How well do first-principles methods describe hcp Y (P63/mmc)?

C13
- measured: 21 GPa (hcp, single crystal, 300 K)
- measured: 20 GPa
- calculated, rVV10: 23.3 GPa
- calculated, DFT (r2SCAN): 17 GPa
- calculated, hybrid DFT (HSE06): 15.2 GPa
- calculated, PET-MAD-S 1.6 (machine-learned potential): 22.36 GPa
- calculated, PBE0: 13 GPa
- calculated, vdW-DF2: 24.1 GPa
- calculated, PET-OMAD-S (machine-learned potential): 23.05 GPa
- calculated, DFT (LDA): 28.5 GPa
- calculated, RPBE: 19 GPa
- calculated, B3LYP: 18 GPa
- calculated, rev-vdW-DF2: 23.9 GPa
- calculated, DFT-PBE: 21.4 GPa
- calculated, LAK: 15.5 GPa
- calculated, DFT-PBEsol: 24.14 GPa

Grüneisen parameter at 300 K
- measured: 1 (295 K, from tabulated expansion)
- measured: 0.89
- calculated, DFT-PBEsol: 0.666
- calculated, PET-OMAD-S (machine-learned potential): 0.551

Longitudinal speed of sound
- measured: 4.38 km/s
- measured: 4280 m/s, or 4.28 km/s (α)
- measured: 4.3 km/s
- calculated, SCAN: 4.19 km/s
- calculated, rev-vdW-DF2: 3.97 km/s
- calculated, r2SCAN+D4: 4.26 km/s
- calculated, revTPSS: 4.17 km/s
- calculated, DFT-PBEsol: 4.07 km/s
- calculated, DFT (LDA): 3.97 km/s
- calculated, MACE-MPA-0 (machine-learned potential): 4.05 km/s
- calculated, r2SCAN+rVV10: 4.26 km/s
- calculated, rVV10: 4.2 km/s
- calculated, DFT-PBE: 4.126 km/s
- calculated, optB86b-vdW: 3.97 km/s
- calculated, PET-OMAD-S (machine-learned potential): 3.708 km/s
- calculated, revPBE+D3: 4.07 km/s
- calculated, DFT (r2SCAN): 4.098 km/s

Entropy at 300 K
- measured: 10.62 cal/(mol K) (standard entropy, SOL-A, 298 K)
- measured: 44.4 J/(mol K) (standard entropy, 298.15 K, evaluated compilation)
- measured: 10.63 cal/(mol K) (standard entropy, 298.15 K, heat-capacity calorimetry)
- measured: 44 J/(mol K) (standard entropy, 298 K)
- calculated, DFT-PBEsol: 44.47 J/(K mol Y)
- calculated, PET-OMAD-S (machine-learned potential): 44.93 J/(K mol Y)

Thermal expansion at 300 K
- measured: 10.6 10⁻⁶/K (hcp, 298 K)
- measured: 10.1 10⁻⁶/K (polycrystal, 298 to 1273 K, dilatometry)
- calculated, DFT-PBEsol: 7.17 10⁻⁶/K
- calculated, PET-OMAD-S (machine-learned potential): 6.593 10⁻⁶/K

Poisson's ratio
- measured: 0.243 (α)
- measured: 0.265 (hcp, production-grade metal)
- calculated, PET-OMat-S (machine-learned potential): 0.275
- calculated, DFT (r2SCAN): 0.243
- calculated, DFT-PBEsol: 0.239
- calculated, DFT (LDA): 0.257
- calculated, PBE+D3: 0.236
- calculated, DFT-PBE: 0.236
- calculated, LAK: 0.222
- calculated, hybrid DFT (HSE06): 0.206
- calculated, MACE-MPA-0 (machine-learned potential): 0.268
- calculated, SCAN: 0.224
- calculated, PBE0: 0.197
- calculated, r2SCAN0: 0.194
- calculated, RPBE: 0.231
- calculated, revTPSS: 0.229